Measured properties

## C12H14CoF2N2O8 (C2/m, 78 atoms per cell, 293 K, diffraction)
Experimental results
conventional cell volume: 754.6 Å³

## Ni3P (I-4, 32 atoms per cell, single crystal, 295 K, single-crystal X-ray diffraction)
Experimental results
conventional cell volume: 351.4 Å³

## ZrNbP (Pnma, 12 atoms per cell, diffraction)
Experimental results
conventional cell volume: 205 Å³

## NaCl (sodium chloride structure, Fm-3m, 8 atoms per cell, 298 K)
Experimental results
conventional cell volume: 179.3 Å³

## Sb2MoO6 (P-1, 36 atoms per cell, diffraction)
Experimental results
conventional cell volume: 505.5 Å³

## Cu12Sb4S13 (I-43m, 58 atoms per cell, X-ray diffraction)
Experimental results
conventional cell volume: 1102 Å³

## Co2MnGa (L21, Fm-3m, 16 atoms per cell, 298 K)
Experimental results
conventional cell volume: 192.1 Å³

## Ba4Ir3O10 (Cmce, 68 atoms per cell, diffraction)
Experimental results
conventional cell volume: 1019 Å³

## UHg2 (AlB2 type, P6/mmm, Z = 1)
Experimental results
conventional cell volume: 69.16 Å³

## Ni2B (I4/mcm, 12 atoms per cell, diffraction)
Experimental results
conventional cell volume: 105.8 Å³

## TaC (Fm-3m, Z = 4)
Experimental results
conventional cell volume: 88.24 Å³

## CuBr (hexagonal, P63mc, 4 atoms per cell, high-temperature phase above 384 C)
Experimental results
conventional cell volume: 95.07 Å³

## Tl2Ge2Se5 (C2/c, Z = 8, diffraction)
Experimental results
conventional cell volume: 2099 Å³

## Cr2FeO4 (cubic, Fd-3m, Z = 8, XRD database card)
Experimental results
conventional cell volume: 587.7 Å³

## CoSi2 (Fm-3m, Z = 4, 300 K)
Experimental results
conventional cell volume: 154.4 Å³

## Na4Al3Si3O12Cl (sodalite, P-43n, 46 atoms per cell)
Experimental results
conventional cell volume: 700.7 Å³

## TbMn6Sn6 (HfFe6Ge6-type hexagonal, P6/mmm, Z = 1, 300 K, powder XRD)
Experimental results
conventional cell volume: 239.2 Å³

## UCo (I213, 16 atoms per cell, diffraction)
Experimental results
conventional cell volume: 256.7 Å³

## Ca5(PO4)3F (fluorapatite, P63/m, 42 atoms per cell, single crystal, natural Durango crystal, minor Cl and rare earths)
Experimental results
conventional cell volume: 525.4 Å³

## Zr2SN2 (P63/mmc, 10 atoms per cell, powder, diffraction)
Experimental results
conventional cell volume: 144 Å³

## NH17GdC6P2O13 (P-1, Z = 2, 293 K, diffraction)
Experimental results
conventional cell volume: 764.1 Å³

## NpN (NaCl type, Fm-3m, 8 atoms per cell)
Experimental results
conventional cell volume: 117.5 Å³

## LaAg (CsCl type, Pm-3m, 2 atoms per cell, polycrystal, 298 K, X-ray diffraction)
Experimental results
conventional cell volume: 55.48 Å³

## Mg14Si5O24 (Pbam, Z = 2, diffraction)
Experimental results
conventional cell volume: 836 Å³